Computed values

Task: estimate the PBEsol+DMFT result for PtRuAl2 in Fm-3m.
Answer: electronic specific heat coefficient 2.632 mJ/(mol K²)

Q: What does PBEsol+DMFT give for a (10-10)-oriented intermetallic Sc3RhIn3Sn2 surface in P-62m (d_slab = 6.3 Å)?
A: The electronic specific heat coefficient is 18.558 mJ/(mol K²).

Task: estimate the PBEsol+DMFT result for TiWS2Se2 in P-3m1.
Answer: electronic specific heat coefficient 2.274 mJ/(mol K²)

Task: estimate the PBEsol+DMFT result for CaRh3Ge2 (calcium rhodium germanide) in P6/mmm.
Answer: electronic specific heat coefficient 4.494 mJ/(mol K²)

Task: estimate the PBEsol+DMFT result for a (001)-oriented β-Mn-type Mo3Al2C surface (d_slab = 5.1 Å).
Answer: electronic specific heat coefficient 15.900 mJ/(mol K²)

In the lab, LaNiO3 (R-3c) shows a Sommerfeld coefficient of 11.7 mJ/(mol K²) (on a single crystal).
Task: estimate the PBEsol+DMFT result for LaNiO3 (lanthanum nickel oxide) in Imma.
Answer: electronic specific heat coefficient 9.515 mJ/(mol K²)

Task: estimate the PBEsol+DMFT result for intermetallic Rh2Pt7 in P-31m.
Answer: electronic specific heat coefficient 46.071 mJ/(mol K²)

Task: estimate the PBEsol+DMFT result for a thin film exposing the (001) face of FeAs (iron arsenide) (roughly 9 Å in thickness, outermost As sites occupied by P).
Answer: electronic specific heat coefficient 18.198 mJ/(mol K²)

Task: estimate the PBEsol+DMFT result for the (110) surface of MoPt2 in Immm (6.8 Å film).
Answer: electronic specific heat coefficient 7.122 mJ/(mol K²)

Task: estimate the PBEsol+DMFT result for MgRhCo2C (magnesium rhodium cobalt carbide) in P4/mmm.
Answer: electronic specific heat coefficient 21.705 mJ/(mol K²)

Q: What does PBEsol+DMFT give for Nb3VN5 (niobium vanadium nitride) in Cm?
A: The electronic specific heat coefficient is 12.042 mJ/(mol K²).

Q: What does PBEsol+DMFT give for intermetallic MoCu5 in P2/m?
A: The electronic specific heat coefficient is 9.300 mJ/(mol K²).